Calculated properties

LaTmS3 [Pnma] by DFT-r2SCAN -> mean electron mass 0.48 m_e
AgBS2 (11-20) surface [R3c, No. 161], top layer Ag, then AgS, from the bulk band edges by DFT-r2SCAN -> surface electron affinity 2.96 eV
Mg3In2Se6 [R3, No. 146] by r²SCAN+rVV10 -> highest phonon frequency 348 cm-1, highest longitudinal phonon frequency at gamma 341 cm-1, mean phonon frequency 166 cm-1, Debye temperature of the mean phonon frequency 318 K, widest phonon gap 32 cm-1, zero point energy 30.8 meV/atom
GeSb4S7 [P-3m1, No. 164] by r²SCAN+rVV10 (remark: has imaginary modes; without LO-TO splitting) -> top optical phonon 293 cm-1
Sr2V3O9 [P21/c] by r²SCAN+U -> energy above hull 0.0 meV/atom, density 4.23 g/cm³
RuGe [Pnma, No. 62] by DFT-r2SCAN -> absorption of a small sphere in water (400 to 700 nm) 12 μm²/μm³, absorption of a small sphere in water (700 to 1350 nm) 4.2 μm²/μm³
TaNb4Si3 [I4/mcm] by DFT-r2SCAN -> permittivity at 633 nm (ε1) 1.6, permittivity at 633 nm (ε2) 24
CsPCl6 [R-3m, No. 166] by r²SCAN+rVV10 -> volume 27.9 Å³/atom
Sc3Ru3AsP2 [P-62m, No. 189] by DFT-r2SCAN -> absorption of a small sphere in water (400 to 700 nm) 11 μm²/μm³, absorption of a small sphere in water (700 to 1350 nm) 5.9 μm²/μm³
MgMn5Se6 [C2/m, No. 12] by r²SCAN and PBEsol+U -> strongest infrared line 137 cm-1, strongest infrared line's intensity 1108 km/mol, total infrared intensity 4405 km/mol, highest polar longitudinal frequency 258 cm-1
Cm B4C(010)/C2/m As2Te3(100) interface by r²SCAN+rVV10 -> work of separation 1.19 J/m², shortest distance across 2.04 Å, interface dipole 0.129 eV
barium tritelluride [P-421m, No. 113], I_Te, site 4e at 0.2 0.7 0.5 by DFT-HSE06 (remark: further charges may be stable) -> transition level above valence band (+1/0) 1.07 eV, transition level below conduction band (+1/0) 0.43 eV, transition level above valence band (0/-1) 1.17 eV, transition level below conduction band (0/-1) 0.32 eV
zirconium germanate [I41/a, No. 88] by MS-PBEl -> energy of formation -2.53 eV/atom
CeHf3O8 [P1, No. 1] by DFT-r2SCAN -> percent change of axes for 1 percent of volume (a) 0.29, percent change of axes for 1 percent of volume (b) 0.34, percent change of axes for 1 percent of volume (c) 0.37
Na2Ti2As2O [I4/mmm, No. 139] by DFT-r2SCAN -> electron mass (in the ab plane) 0.63 m_e
PdS [P63/mmc] by MACE-MPA-0 (machine-learned potential) -> volume 16.7 Å³/atom; vs experiment: PdS (P42/m): volume 17.07 Å³/atom (diffraction)
Mg2SbAs3 [Cmc21, No. 36] by DFT-PBEsol -> hole mass (harmonic mean over directions) 0.272 m_e, shear modulus (Hill average) 15.85 GPa, Young's modulus (Hill average) 42.77 GPa, Poisson's ratio (Hill average) 0.349, longitudinal speed of sound in a polycrystal 4.145 km/s
α-quartz silicon dioxide, Ag_i by r²SCAN with HSE06 band edges (remark: further charges may be stable) -> unpaired electrons (charge +2) 1, unpaired electrons (charge +1) 0.00, unpaired electrons (charge -1) 0.00
Zr5Sb3S (10-11) surface [P63/mcm, No. 193] by DFT-PBEsol -> work function 3.77 eV
Cmcm ZrGe2(010)/R-3m YOF(0001) interface by r²SCAN+rVV10 -> shortest distance across 2.30 Å, interface dipole 0.97 eV
HfW7 (22-1) surface [C2/m, No. 12] by DFT-r2SCAN -> work function 4.71 eV
Sc4Co5Al [P4/mmm, No. 123] by DFT-r2SCAN -> plasma frequency 2.37 eV, rms Fermi velocity 3.14 ×10⁵ m/s, resistivity times mean free path 30.4 ×10⁻¹⁶ Ω m², lowest plasma frequency 0.86 eV, highest plasma frequency 2.84 eV, resistivity times mean free path along best axis 21.7 ×10⁻¹⁶ Ω m²
gallium trifluoride [R-3c, No. 167] by DFT-r2SCAN -> static permittivity 6.1
AuSn [Pnma, No. 62] by DFT-r2SCAN -> vibrational free energy (50 K) 13 meV/atom, vibrational free energy (100 K) 3 meV/atom, vibrational free energy (200 K) -32 meV/atom, vibrational free energy (298 K) -80 meV/atom, vibrational free energy (600 K) -270 meV/atom, vibrational free energy (1000 K) -583 meV/atom